First-principles data

[r²SCAN] monoclinic Si5 Sr3 Tm2 (space group P21/m): volume = 24.4 Å³/atom
[r²SCAN+U+rVV10] orthorhombic Be1 Cu1 F4 (space group Pnma): volume = 10.9 Å³/atom
[SevenNet-0 (machine-learned potential)] tetragonal Ge1 O8 Si1 Sn2 (space group I-4): volume = 10.5 Å³/atom
[LDA] Cu3AgIn (space group Cm), at 20 GPa (remark: doubtful: it relaxed to a cell whose proportions differ from the given one's by over 8%): volume = 12.4 Å³/atom
[r²SCAN] rhombohedral Ba1 Ce2 N2 O2 (space group R-3m): volume = 16.6 Å³/atom
[r²SCAN] tetragonal Al4 Hf1 Ni2 Zn1 (space group I4/mmm): volume = 14.2 Å³/atom
[r²SCAN] monoclinic As5 Nd1 O15 Rb2 (space group Cc): volume = 16.3 Å³/atom
[r²SCAN+rVV10] zinc-blende CuI: volume = 26.7 Å³/atom; vs lab value: volume = 27.74 Å³/atom (diffraction)